r2SCANh predicts that PbNi2V2O8 [I41cd] has a calculated smallest direct gap of 3.77 eV, a calculated electronic band gap Eg with SOC included of 3.74 eV, a crystal density of 5.92 g/cm^3 and a formation energy with respect to competing phases of -12 meV/atom.
HSE06 hybrid DFT gives PbTi2O6 [C2/m, #12] a calculated smallest direct gap of 2.70 eV, a crystal density of 6.18 g/cm^3 and a formation energy with respect to competing phases of 33 meV/atom.
HSE06 hybrid DFT gives La3AsO7 [Cmcm, #63] a calculated smallest direct gap of 4.29 eV, a crystal density of 6.33 g/cm^3 and a formation energy with respect to competing phases of 144 meV/atom.
HSE06 hybrid DFT predicts that CsSc3F10 [Pmma, #51] has a calculated smallest direct gap of 8.22 eV and a calculated electronic band gap Eg with SOC included of 8.10 eV.
HSE06 hybrid DFT predicts that BeCdAs4 [F222, #22] has a calculated smallest direct gap of 1.85 eV.
r2SCAN meta-GGA gives RhSnSbO6 [P42nm, #102] a calculated smallest direct gap of 1.33 eV and a calculated electronic band gap Eg with SOC included of 1.31 eV.
HSE06 hybrid DFT predicts that B5H9 (nido-pentaborane) [I4mm, #107] has a calculated smallest direct gap of 6.99 eV and a calculated electronic band gap Eg with SOC included of 6.70 eV.
HSE06 hybrid DFT gives NaPSe4 [Ama2, #40] a calculated smallest direct gap of 0.86 eV and a calculated electronic band gap Eg with SOC included of 0.78 eV.
HSE06 hybrid DFT predicts that Ra2MgAs2 [Ibam, #72] has a calculated smallest direct gap of 1.31 eV, a calculated electronic band gap Eg with SOC included of 1.32 eV and a calculated direct band gap with SOC of 1.32 eV.
HSE06 hybrid DFT gives arsenopyrite-type RuSbTe [P21/c] a calculated smallest direct gap of 1.56 eV and a calculated electronic band gap Eg with SOC included of 1.43 eV. Experiment gives RuSbTe (P21/c) a band gap of 0.5 eV (thermal gap, from data above 500 K, resistivity vs temperature).
HSE06 hybrid DFT predicts that Rb3Ce(PO4)2 [P-3m1] has a calculated smallest direct gap of 4.57 eV.
DD-RSH-CAM predicts that Ba2YGaTe5 [Cmc21, #36] (on the r2SCAN+rVV10 structure) has a calculated smallest direct gap of 1.35 eV. Measurements on it find a band gap of 1.08 eV (powder, diffuse reflectance).
r2SCAN0 predicts that Ba2V2Te2O11 [P21/m, #11] has a calculated smallest direct gap of 5.70 eV.
r2SCAN+rVV10 gives CsSrDyCl6 [P312, #149] (remark: 4f levels left out) a calculated smallest direct gap of 6.12 eV.
HSE06 hybrid DFT predicts that YInI4 [C2/m, #12] has a calculated smallest direct gap of 2.07 eV, a calculated electronic band gap Eg with SOC included of 1.78 eV and a calculated direct band gap with SOC of 1.99 eV.
GW (G0W0@r2SCAN) gives Ba2Ca2BiSbS [I4mm, #107] a calculated smallest direct gap of 1.37 eV, a Z_VBM of 0.76, a CBM quasiparticle weight Z of 0.77, a calculated electronic band gap Eg with SOC included of 0.97 eV and a calculated direct band gap with SOC of 0.97 eV.
HSE06 hybrid DFT predicts that Sr6Y2Ga4O15 [C2, #5] has a calculated smallest direct gap of 5.23 eV and a calculated electronic band gap Eg with SOC included of 5.23 eV.
r2SCAN meta-GGA predicts that AgVOF4 [P21/c, #14] has a calculated smallest direct gap of 1.80 eV.
HSE06 hybrid DFT predicts that Ti3SeCl7 [P3, #143] has a calculated smallest direct gap of 2.47 eV.
r2SCAN+rVV10 predicts that Cs2P3Se6 [P21/c, #14] has a calculated smallest direct gap of 1.69 eV.
HSE06 hybrid DFT predicts that SrAg2F6 [P21/m, #11] has a calculated smallest direct gap of 2.97 eV.
HSE06 hybrid DFT gives BiFeO4 [Cmmm, #65] a calculated smallest direct gap of 1.26 eV and a calculated electronic band gap Eg with SOC included of 1.29 eV.
r2SCAN meta-GGA gives Re3S4Cl [P21/c] a calculated smallest direct gap of 1.92 eV and a calculated electronic band gap Eg with SOC included of 1.86 eV.
HSE06 hybrid DFT gives Ag5SbSe4 [Cmc21, #36] a calculated smallest direct gap of 0.86 eV, a calculated electronic band gap Eg with SOC included of 0.85 eV and a calculated direct band gap with SOC of 0.85 eV.
HSE06 hybrid DFT predicts that K3TiS3 [C2/m, #12] has a calculated smallest direct gap of 1.69 eV and a calculated electronic band gap Eg with SOC included of 1.63 eV.
HSE06 hybrid DFT gives Sr3MnTa2O9 [P-3m1] a calculated smallest direct gap of 3.06 eV and a calculated electronic band gap Eg with SOC included of 2.86 eV.
HSE06 hybrid DFT gives CsCr(SeO4)2 [P-3, #147] a calculated smallest direct gap of 4.84 eV.
r2SCAN meta-GGA gives LiBaHoS3 [Cmcm, #63] (remark: 4f levels left out) a calculated smallest direct gap of 2.38 eV.
GW (G0W0@HSE06) gives CePdBi [F-43m] a calculated smallest direct gap of 0.85 eV, a Z_VBM of 0.78 and a CBM quasiparticle weight Z of 0.77.
HSE06 hybrid DFT predicts that Cs2PaU2S6 [C2/m, #12] has a calculated smallest direct gap of 0.85 eV.
r2SCAN meta-GGA predicts that CaY2H8 [Immm, #71] has a calculated smallest direct gap of 1.95 eV.
r2SCAN meta-GGA gives NaPb2LaSnSe5 [Cm] a calculated smallest direct gap of 1.50 eV.